First-principles data

r²SCAN+rVV10 gives Mg5O12Te3 (space group R3, #146) a G of 38 GPa and a Young's modulus (Y) of 94 GPa.

r²SCAN+rVV10 predicts that Br2Cl5Cs3Pb2 (space group I4/mmm, #139) has a V/N of 37.9 Å³/atom.

RPBE gives a (001)-oriented P2RuTcTh surface (space group I-4m2, #119) an adsorption energy of intact N2 (RPBE) of -0.57 eV.

vdW-DF-cx predicts that BCl2H4Tl3 (space group P3m1, #156) has a calculated density of 5.69 g/cm^3 and a ΔE vs. competing phases of 43 meV atom⁻¹.

r²SCAN+rVV10 predicts that KZr3AsS4 (space group P2/m) has a formation energy of -1.71 eV per atom.

DFT (r2SCAN) predicts that CaCoGa5 (space group P4/mmm) has a total magnetic moment per atom of 0.00 μ_B/atom.

DFT (r2SCAN) gives Al14Co15Ga4Mn4 (space group R-3m, #166) a calculated density of 6.65 g/cm^3, a ΔE vs. competing phases of 91 meV atom⁻¹, a cohesive energy (E_coh) of 4.30 eV per atom and an electronic density of states at the Fermi level N(EF) of 0.40 per eV per atom.

DFT (r2SCAN) predicts that Fe2Si2Zr (space group I4/mmm, #139) (spin-restricted) has a formation energy of -0.48 eV per atom.

DFT (r2SCAN) gives FeIrMn4 (space group P4/mmm, #123) a formation energy of -0.20 eV per atom.

DFT (r2SCAN) predicts that Y2CoCH2 (space group Immm, #71) has a calculated density of 5.18 g/cm^3, a ΔE vs. competing phases of -36 meV atom⁻¹, a cohesive energy (E_coh) of 4.83 eV per atom and an electronic density of states at the Fermi level N(EF) of 0.16 per eV per atom.

Boltzmann equation in PET-MAD, on a structure that the potential relaxed and DFT didn't gives ordered Ba0.5Ca0.5ZnSb (space group P63/mmc, #194) (temperature: 300) a coherence (tunnelling) conductivity normalised to total κL at 300 K (BTE, MLIP force constants) of 7 %, a MLIP-BTE ratio of four-phonon to total scattering for heat-conducting modes at T = 300 K of 8 % and a phonon mean free path at 50% cumulative lattice thermal conductivity at 300 K (BTE, machine-learning potential) of 14.7 nm.

In experiments on CoSbS (Pbca), the band gap is 0.69 eV (polycrystal, Arrhenius slope of the intrinsic resistivity above 700 K). HSEsol predicts that cobalt antimony sulfide (space group P213, #198) has a calculated min. direct gap of 1.485 eV.

DFT (PBE) predicts that a neutral Na vacancy (4-fold site) in Na3BN2 (space group P21/c) (24-atom cell) has a net μ_spin per cell of 1 Bohr magnetons and a largest local spin magnetic moment μ_spin of 0.126 Bohr magnetons.

DFT (PBE) gives Be5Ni3Si (space group P3m1, #156) a K0 of 166 GPa.

VASP (PBEsol with hybrid band edges) gives GaP with 10% InP, doped with 10^18.35 cm⁻³ Be, grown at 1000 °C with anion share 0.45 a log₁₀(p/cm⁻³) of 18.25 and a thermodynamic supersaturation of -0.580 eV.

DFT (r2SCAN) gives AlGe3Ir2Y2 (space group Immm, #71) a calculated energy band gap of 0.00 eV.